r²SCAN predicts that SrPtAs₂O₅ in Pnma, orthorhombic has an E_form of -1.75 eV per atom.
GGA-PBEsol predicts that TaW2MoSi8 in Cmmm has a calculated bandgap energy of 0.00 eV.
GGA-PBEsol predicts that Ca2IrAlO6 in C2/m has an average DOS within approximately ±0.2 eV of the Fermi level of 0.577 states/eV per atom, a spin polarization ratio near the Fermi energy of -8.32 % and a max. atomic spin moment ms of 0.407 Bohr magnetons.
r²SCAN predicts that the (0 1 0) face of SrPtAl₂ in Cmcm, orthorhombic (Sr termination above 2 Al) has a work function of 2.28 eV.
r2SCAN+SOC gives holes in Ba7Pd(BO3)6 in R-3 (remark: The holes are so heavy that they may hop rather than move in bands, which the calculation assumes) a highest power factor normalised by the relaxation time at 300 K of 5.9 ×10¹⁰ W/(m K² s), a highest power factor normalised by the relaxation time at 600 K of 6.1 ×10¹⁰ W/(m K² s) and a highest power factor normalised by the relaxation time at 900 K of 6.0 ×10¹⁰ W/(m K² s).
GGA-PBEsol predicts that BaSr₃Cd₂Sb₄ in Cm, monoclinic has a harmonic average of the effective mass of holes over crystal directions of 0.203 mₑ, a Voigt–Reuss–Hill shear modulus of 18.58 GPa, a Hill-averaged Young's modulus of 47.25 GPa, a largest normal-mode wavenumber at the simulation cell's Brillouin-zone center of 149.3 1/cm, an energy of mixing ΔE_mix (reference states: Ba₂CdSb₂ and Sr₂CdSb₂, both in space group Cmc21) of 14.94 meV/atom and a polycrystalline Poisson's ratio ν (Hill average) of 0.272.
r²SCAN predicts that Hf3ZrPt12 in P4/mmm has a N_5d(EF) of Hf in states/(eV·Hf atom) of 0.029, a N_4d(EF) of Zr in states/(eV·Zr atom) of 0.035 and a N_5d(EF) of Pt in states/(eV·Pt atom) of 0.018.
r²SCAN gives MnAu₈ in I4/mmm, tetragonal an E_form of -0.10 eV per atom.
PBE0 gives lutetium borate in P6₃/m, hexagonal a volume per atom of 14.1 Å^3/atom. When LuBO3 (R-3c) is measured, the volume is 11.31 Å³/atom (diffraction).
r2SCAN+SOC predicts that silver chromate in Fd3̄m, cubic (remark: The undoped crystal's own electrons and holes change the coefficient by 10 μV/K or more up to 10¹⁸ per cm³ at 900 K, and the second set's often at heavier doping and lower temperature too. Those values hang on the gap, and on giving electrons and holes the same relaxation time. r2SCAN usually makes a gap too narrow. HSE06 gives these bands a gap of 2.42 eV) has an intrinsic σ/τ at 900 K of 0.0024 ×10¹⁸ per Ω m s.
r2SCAN+rVV10 gives hexagonal Zr(101̄0) deposited on wurtz-stannite Cu₂CdSiS₄(110) (remark: this method failed a lab check: work of separation) a work of separation of 2.23 J/m2.
r²SCAN gives MnP-type rhodium monoarsenide a pressure dependence ∂νi/∂P of the highest-frequency vibration of 2.1 cm-1/GPa, a mode Grüneisen parameter γ(ω_max) of 1.39, a minimum phonon Gruneisen parameter with a low-frequency cutoff of 50 cm-1 of 0.9 and a bulk modulus B of 171 GPa.
r²SCAN gives AgAu₄ in Immm, orthorhombic (remark: metallic, and in good metals electrons carry most of the heat) a B/G of 6.09, a vl of 3.22 km s⁻¹, a S-wave velocity VS of 1.18 km s⁻¹, an average elastic wave velocity vm of 1.34 km s⁻¹, a ΘD of 154 K and a κph,min of 0.46 W/m-K.
r2SCAN+rVV10 gives cubic InAs(100) deposited on cubic Si(100) a shortest nearest-neighbour distance across the interface of 2.33 angstrom and an interface dipole of 0.646 eV.
r²SCAN predicts that RbSnP in P63mc has a total magnetic moment per atom of 0.00 μB per atom.
HSEsol predicts that K₂HgGeSe₄ in I4̄2m, tetragonal has an ε(0) of 10.0.
r²SCAN gives yttrium pentaphosphate in P1, triclinic an E above hull of 13 meV/atom, a cohesive energy per atom of 5.57 eV per atom and a mass per unit volume of 3.05 g/cc.
r2SCAN+SOC predicts that Cs₂Rb₃InBr₆ in C2/m, monoclinic has a SOC-induced valence-band spin splitting of 0.00 meV, a valence-band spin-splitting coefficient α of 0.00 eV Å, a spin splitting of the conduction band of 0.00 meV and a spin-splitting coefficient α for conduction electrons of 0.00 eV Å.
r2SCAN+U gives Na₅Fe₃F₁₄ in P2₁/c, monoclinic (remark: has imaginary modes) a wavenumber of the most imaginary phonon mode of -48 1/cm, an upper limit of the phonon spectrum of 625 1/cm and a highest zone-centre LO frequency of 624 1/cm.
HSE gives Cu₃GaCr₈Se₁₆ in R3m, rhombohedral a calculated bandgap energy of 0.00 eV.
r2SCAN shifted to the HSE06 gap predicts that PuBrF₂ in Cmcm, orthorhombic has a threshold energy for direct absorption of 1 per micrometer of 3.46 eV, a calculated absorption onset relative to the band gap of 0.11 eV, a threshold energy for direct absorption of 10 per micrometer of 3.47 eV, a 589 nm absorption coefficient due to k-conserving transitions of 0.00 per μm and a maximum theoretical PV efficiency for a 0.5-micrometer-thick absorber (direct absorption only) of 1.4 %.
r2SCAN+rVV10 predicts that YGaI in P3̄m1, trigonal has a L* (CIELAB colour) of 71, a color coordinate a* of 2, a CIELAB b* (+ yellow, − blue) of 10 and a metric chroma C*ab of 11.
r²SCAN gives Sc₄FeAg₃ in P4/mmm, tetragonal a mass per unit volume of 6.09 g/cc.
r2SCAN+rVV10 predicts that RbPuSnCl₆ in P312, trigonal has a volume per atom of 34.0 Å^3/atom.
r²SCAN predicts that Mg₂TcGa₃ in R3̄m, rhombohedral has a Mg-site Vzz of 0.58 ×10²¹ V/m², a quadrupole asymmetry parameter for magnesium of 0.00, a magnitude of e²qQ/h at the Mg site of 2.79 MHz, a highest pure quadrupole resonance frequency of magnesium of 0.836 MHz, a Tc-site Vzz of -2.19 ×10²¹ V/m² and a quadrupole asymmetry parameter for technetium of 0.00.
r²SCAN predicts that the (211) surface of A15 Nb3Ge in Pm-3n has a work function of 3.80 eV.
r2SCAN+rVV10 predicts that Y₅Sb₃S in P6₃/mcm, hexagonal has an elastic constant C11 of 165 GPa, an elastic constant C12 of 52.7 GPa, an elastic constant C13 of 41.2 GPa, an elastic constant C33 of 121 GPa and an elastic constant C44 of 44.6 GPa.
r²SCAN gives the (1 0 0) face of magnesium thiogallate in C2/c, monoclinic (S termination above a half-occupied layer of S, S, Ga, 2 Ga, a half-occupied layer of S and 2 S, from the bulk band edges) a surface ionization energy of 6.48 eV.
r²SCAN gives yttrium barium copper oxide in Pmmm, orthorhombic an E_form of -2.06 eV per atom. Measurements on it find a formation enthalpy of -2660 kJ/mol, or -2.12 eV/atom (solution calorimetry).
r²SCAN gives CuMg₂InS₄ in I4̄2m, tetragonal (at T = 600 K) a Λ_median of heat-carrying phonons of 47 nm, a median phonon group velocity (heat-carrying modes) of 2.7 km s⁻¹ and a median τph (heat carriers) of 17 ps.
r²SCAN predicts that Sr₃Al₅ in P6₃/mmc, hexagonal has a DOS at the Fermi level of 0.35 per eV per atom.
r²SCAN predicts that monoclinic Cu₂SiS₃ has an E above hull of 6 meV/atom, a cohesive energy per atom of 4.10 eV per atom and a mass per unit volume of 3.99 g/cc. When it is measured, the density is 3.63 g/cm³ (low-temperature).